Calculated properties

Task: estimate the PBE result for coulsonite (FeV₂O₄).
Answer: Fe spin magnetic moment ms 3.11 μ_B and V spin magnetic moment ms 1.49 μ_B
Experiment gives FeV2O4 (Fd-3m) an ordered moment of 0.85 μB (spinel, for V).

Q: What does PBE+D3 give for tetragonal CuFeSe₂ (copper iron selenide) in P-42m (remark: D3 may have made this false)?
A: The Fe spin magnetic moment ms is 2.62 μ_B.